HSE gives Sc2PbTiO6 in R3, rhombohedral a lowest optical phonon at the zone centre (negative if imaginary) of 76.94 cm⁻¹.

HSE predicts that KYbS2 in R-3m, rhombohedral has a calculated band gap of 2.23 eV.

r2SCAN+rVV10 gives Y7Te2 in Pnma, orthorhombic an electrons per atom (filled shells, Y 4d) of 2.1, a band centre from the Fermi level (filled shells, Y 4d) of -1.25 eV, an electrons per atom (filled shells, Te 5s) of 1.6, a band centre from the Fermi level (filled shells, Te 5s) of -12.40 eV, an electrons per atom (filled shells, Te 5p) of 4.5 and a band centre from the Fermi level (filled shells, Te 5p) of -4.16 eV.

r²SCAN predicts that Sc2PtZn in Fm-3m, cubic has a unscreened plasma energy of free electrons of 4.54 eV, a lowest plasmon of 13.43 eV, a plasmonic quality −ε1/ε2 at 633 nm of 0.40, a sunlight absorbed by an opaque piece of 43 %, a daylight through a 10 nm film of 57 % and a mean interband ε2 from 800 to 2500 nm of 32.

r²SCAN predicts that BaLaON in Pmc21 has an energy of formation of -2.06 eV/atom.

HSE predicts that Rb3KTl2Br6 in C2/m, monoclinic has a calculated band gap of 4.52 eV.

r²SCAN predicts that MoCoIr2 in Ama2, orthorhombic has an electrons per atom (filled shells, Mo 4d) of 5.2, a band centre from the Fermi level (filled shells, Mo 4d) of -3.57 eV, an electrons per atom (filled shells, Co 3d) of 7.7, a band centre from the Fermi level (filled shells, Co 3d) of -2.52 eV, an electrons per atom (filled shells, Ir 5d) of 7.9 and a band centre from the Fermi level (filled shells, Ir 5d) of -4.00 eV.

r²SCAN predicts that SrAg2P2 in I4/mmm, tetragonal has a colour CIELAB (L*) of 71, a colour CIELAB (a*) of -4, a colour CIELAB (b*) of 4 and a colour CIELAB (C*) of 5.

r²SCAN predicts that TiSi4C5 in R3m, rhombohedral (under uniaxial strain of +2% in the [1-100] direction) has a lattice constant c of 38.46 Å, a density of 3.319 g/cm³, a mean distance to the nearest neighbour of 1.901 Å, a shortest distance from Si to its first shell of neighbours of 1.858 Å, a longest distance from Si to its first shell of neighbours of 1.932 Å and a mean transverse strain of -0.339 %.

When unstrained GeO2 (P3121) is measured, the volume is 13.54 Å³/atom (298 K, diffraction). GGA-PBEsol gives α-quartz germanium(IV) oxide in P3_121, trigonal (under uniaxial strain of -0.8% in the [1-100] direction) a volume of 13.6 Å³/atom.

r2SCAN+rVV10 gives Ca2S in R-3m, rhombohedral a states at the Fermi level of 0.37 per eV per atom.

r²SCAN predicts that amorphous Cu34Zr23P22Fe21 (remark: a learned potential made the glass) has a density of 6.99 g/cm³.